Simulation summary

formula	space group	case	theory	calculated band gap [eV]	measured
Li<sub>2</sub>VI<sub>4</sub>	Cmmm, No. 65	-	hybrid DFT (HSE06)	3.82	-
chalcopyrite CuInTe<sub>2</sub>	-	-	hybrid DFT (HSE06)	1.02	band gap 0.93 eV (polycrystal, 295 K, diffuse reflectance)
PtSn<sub>3</sub>S<sub>8</sub>	P-3m1, No. 164	-	HSE06+D3	2.03	-
CaYPt<sub>2</sub>	P4/mmm, No. 123	[001] axis strained uniaxially by -0.75%	hybrid DFT (HSE06)	0.00	-
Nb<sub>2</sub>CuAl<sub>3</sub>	R-3m, No. 166	-	DFT (r2SCAN)	0.00	-
Zr2MoO4(PO4)2	Pbcn	-	hybrid DFT (HSE06)	4.83	-
TiMn<sub>2</sub>Si	Fm-3m, No. 225	-	BLYP	0.00	-
TiPt<sub>4</sub>	P4/mmm, No. 123	-	DFT (r2SCAN)	0.00	-
Cs<sub>4</sub>AsH	C2/c, No. 15	-	hybrid DFT (HSE06)	1.21	-
CoPtNi<sub>2</sub>	I4/mmm, No. 139	(100) surface, d<sub>slab</sub> = 5.4 Å	hybrid DFT (HSE06)	0.00	-
LiBiSeS	R3m, No. 160	-	DFT (r2SCAN)	1.60	-
As<sub>2</sub>SSe<sub>2</sub>	R-3m, No. 166	pressure: 8 GPa	rev-vdW-DF2	0.00	As2SSe2 (amorphous) at ambient pressure: optical gap 1.62 eV (298 K, photon energy where absorption coefficient is about 8 cm-1, optical transmission)